DFT results

At the r2SCAN level, EuNaPS₄ (space group P2₁/m) shows a splitting between the top valence band and the next same-spin band of 0.00 eV and an energy offset to the valence-band maximum of the other spin channel of 2.42 eV.

At the vdW-DF-cx level, Lu₂Si₂O₇ (space group C2/m) (at a pressure of 3 GPa) shows a theoretical smallest valence-to-conduction band gap at the same k-point of 4.721 eV. In experiments on Lu2Si2O7 (C2/m) at ambient pressure, the optical gap is 7.15 eV (10 K, exciton peak in synchrotron VUV luminescence excitation).

At the r²SCAN+rVV10 level, RuCs₂Br₆ (space group I4/mmm) shows a m_h* (ab plane) of 2.2 m_0.

At the r2SCAN level, Ca2BiInO6 (space group P21/c) shows an n-type DOS effective mass of 0.51 m_0, a conduction band effective density of states N_c at 300 K of 9.2e+18 cm^-3, an E_CB2 − E_CB1 of 1.42 eV, a m_h* of 3.3 m_0, a m*_DOS,h of 8.4 m_0 and a N_V (300 K) of 6.1e+20 cm^-3.

At the r²SCAN+rVV10 level, Mn₃MoNbP₅ (space group C222₁) shows a formation enthalpy of -0.65 eV atom⁻¹.

At the HSE06 level, AlRb₂F₆ (space group P-3m1) (remark: without LO-TO splitting) shows an ω_max(Γ) of 558 cm^-1.

At the r²SCAN + spin-orbit coupling level, n-type carriers in In₂MgTe₂Se₂ (space group C2) shows a thermoelectric power at 300 K and a carrier density of 1e+18 cm⁻³ of -281 μV K⁻¹, a thermoelectric power at 300 K and a carrier density of 1e+19 cm⁻³ of -113 μV K⁻¹ and a thermoelectric power at 300 K and a carrier density of 1e+20 cm⁻³ of -45 μV K⁻¹.

According to r2SCAN, Zn₄Mg₆La (space group P-6m2) has an Im ε_inter at ħω = 3 eV of 14 and an Im ε_inter at ħω = 5 eV of 2.6.

According to r2SCAN, Al₇Ag₄ (space group P1) has a bulk modulus of 97 GPa.

At the DD-RSH-CAM level, F at the O position (FO) in scheelite-type CaSeO₄ shows a (+1/0) donor level above the valence band of 4.23 eV, a (+1/0) donor level below the conduction band of 3.89 eV, a (0/−1) acceptor level above the valence band of 4.26 eV and a (0/−1) acceptor level below the conduction band of 3.86 eV.

According to r2SCAN, Sn₂Pd₅Mn₃ (space group R-3m) has a mean atomic volume of 16.1 Å³/atom.

At the PET-OMAD-S (machine-learned potential) level, Y2ZrScP2 (space group Immm) (+1.6% biaxial strain in the (001) plane, other dimensions held) shows a frequency of the lowest Γ-point optical mode (negative values denote imaginary frequencies) of 126.2 cm^-1.